First-principles data

According to r2SCAN+U, the strontium bismuth cobalt oxide Sr2BiCoO6 [I4/m] has a calculated density of 6.80 g/cm3.
At the r2SCAN+rVV10 level, the cesium rubidium thallium chloride CsRb2Tl3Cl6 [C2/m] shows a hole effective mass along the b axis of 1.6 m_e and a hole effective mass along the c axis of 1.6 m_e.
According to PBEsol+DMFT, the strontium nickel manganese germanide SrNiMnGe2 [I-4m2] has a highest long-lived on-site d-electron moment in the paramagnetic (PM) phase of 2.448 Bohr magnetons and a maximum instantaneous local moment of a d shell of 2.935 Bohr magnetons.
At the r²SCAN level, intermetallic Sc5Co [C2/m] (remark: metallic, and in good metals electrons carry most of the heat) shows a bulk-to-shear modulus ratio of 1.58, a longitudinal sound velocity of 5.58 km s⁻¹, a vt of 3.27 km s⁻¹, a Debye-averaged speed of sound of 3.63 km s⁻¹, a Debye temperature (ΘD) of 386 K and a minimum lattice thermal conductivity of 0.86 W/(m·K).
According to r²SCAN, CaMg2Rh [Pnma] has a mean atomic volume of 22 Å³ per atom.
At the GGA-PBEsol level, a (010) slab of manganese zirconium tungsten oxide Mn2ZrWO8 [Cmmm] (d_slab = 3.5 Å) (remark: not the ground state) shows a net magnetization of 0.7 Bohr magnetons per atom.
At the r²SCAN level, intermetallic TiPt2Cu [I4/mmm] shows a K0 of 227 GPa.
According to PET-MAD-S 1.6 (machine-learned potential), the molybdenum oxide Mo2O3 [R-3c] (ε_[11-20] = +2%, uniaxial) has a mean atomic volume of 10 Å³ per atom.
At the r2SCAN+rVV10 shifted to the HSE06 gap level, ordered FrGaSe0.5S1.5 [P1] shows a direct-transition absorption onset at α = 1 × 10⁴ cm⁻¹ of 4.07 eV, a calculated onset energy in excess of the band gap Eg of 0.21 eV, a direct-transition absorption onset at α = 10 × 10⁴ cm⁻¹ of 4.58 eV, an α_direct at λ = 589 nm of 0.00 per μm and an ideal PCE at 0.5 μm absorber thickness (direct transitions only) of 0.0 %.
According to r2SCAN+U, AgCu6VMo5O24 [P1] has a mean net atomic charge of Ag from Bader analysis of 0.81 e, a mean net atomic charge of Cu from Bader analysis of 1.34 e, a mean net atomic charge of V from Bader analysis of 2.28 e, a mean net atomic charge of Mo from Bader analysis of 2.78 e and a mean net atomic charge of O from Bader analysis of -1.04 e.
At the GFN1-xTB (tight binding) level, BP [P-6m2] (remark: doubtful: it relaxed to a cell whose proportions differ from the given one's by over 8%) shows a DOS within ~0.2 eV of EF of 0.421 states/eV per atom, a mean Fermi velocity ⟨vF⟩ of 10.12 10⁵ m/s and a total energy per atom referenced to the zinc-blende (B3) structure of 1162 meV atom⁻¹.
According to r²SCAN, the tin nitride Sn3N4 [R-3m] has a minimum optical phonon frequency ω_min at the Γ point (imaginary modes negative) of -81.22 cm-1.
According to r²SCAN, the (001) surface of Zr2Te [C2/m] (remark: on (001), with the saddle 0.17 eV below the gas) has a r²SCAN barrier height Eb for dissociative chemisorption of gaseous H2O of 0.00 eV.
According to GGA-PBEsol, NaCl-type GaN ((110) plane strained biaxially by +4.5%, remaining dimensions unchanged) (remark: without LO-TO splitting) has a highest Γ-point phonon frequency of 160 cm-1. As measured, unstrained GaN (F-43m) has a highest zone-centre phonon of 552 cm⁻¹.
At the r²SCAN level, the lutetium iron boride LuFe4B [P6/mmm] (remark: metallic, and in good metals electrons carry most of the heat) shows an electronic thermal conductivity at 300 K from the Wiedemann–Franz law (PBEsol) of 23 W/(m·K), a bulk-to-shear modulus ratio of 1.73, a longitudinal sound velocity of 5.67 km s⁻¹, a vt of 3.24 km s⁻¹, a Debye-averaged speed of sound of 3.60 km s⁻¹, a Debye temperature (ΘD) of 459 K and a minimum lattice thermal conductivity of 1.2 W/(m·K).
At the r²SCAN level, K2TeClF5 [P21/c] shows a r²SCAN energy gap without spin-orbit interaction of 5.25 eV.
At the r²SCAN level, the cesium tantalum oxide Cs8Ta6O19 [I4/m] (temperature: 600) shows a lattice thermal conductivity along the most conductive direction at 600 K (BTE, r2SCAN) of 0.43 W/(m·K), a direction-averaged phonon thermal conductivity of the isotopically pure crystal at 600 K from the Boltzmann transport equation with r2SCAN of 0.41 W/(m·K), a r2SCAN BTE 4ph share of heat-carrying phonon scattering at T = 600 K of 24.0 %, a MFP below which phonons contribute 50% of κ_lat at 600 K (r²SCAN, BTE) of 3.1 nm, a κ_lat along the a axis at 600 K from the phonon Boltzmann equation in r2SCAN of 0.39 W/(m·K) and a κL along b at 600 K (r2SCAN, phonon BTE) of 0.39 W/(m·K).
According to r2SCAN+U shifted to the HSE06 gap, LaFeTeO6 [P-31c] has a n(E ⊥ c) at 589 nm of 2.00 and a nc(589 nm) of 1.94.
At the r²SCAN level, La2SiO4(CN2) [P21/c] shows an electron band mass of 24.00 m_e.
At the r²SCAN level, Nd4Si3S12 [R3c] (T = 300 K) shows a phononic part of the thermal conductivity of 0.54 W/(m·K), an isotope-pure lattice thermal conductivity (LTC) of 0.54 W/(m·K), a lattice thermal conductivity at a crystallite size of 100 nm of 0.50 W/(m·K), a lattice component of thermal diffusivity of 0.33 mm²/s, a CV per unit volume of 1.62 MJ/(m³ K) and a heat-capacity-weighted mean anharmonic linewidth relative to frequency (%) of 3.5.
At the r2SCAN+D3(BJ) level, ordered Zr0.5Ti0.5Se2 [P2/m] (biaxial ε∥ = +3%, (100) plane) shows a minimum optical phonon frequency ω_min at the Γ point (imaginary modes negative) of -40.93 cm-1.
According to GGA-PBEsol, KSeBiS [Cm] has a calculated density of 4.850 g/cm3, a mean nearest-neighbour (NN) spacing of 2.688 Å, a unit cell dimension a of 6.070 Å, a unit-cell parameter b of 5.999 Å, a unit-cell edge length c of 6.754 Å and an angle between the a and c axes of the conventional cell of 90.77 degrees.
At the r2SCAN+rVV10 level, intermetallic In2Ga3Bi2 [C2/m] shows a mean atomic volume of 25 Å³ per atom.
According to r2SCAN+rVV10 shifted to the HSE06 gap, C12H14N2OS [P-1] has a principal refractive index at 589 nm (axis inclined 39° to c) of 1.70, a real part of the refractive index at 589 nm with the electric field 38° off the a axis of 1.78 and a refractive index at 589 nm for light polarized at 29° to b of 1.98.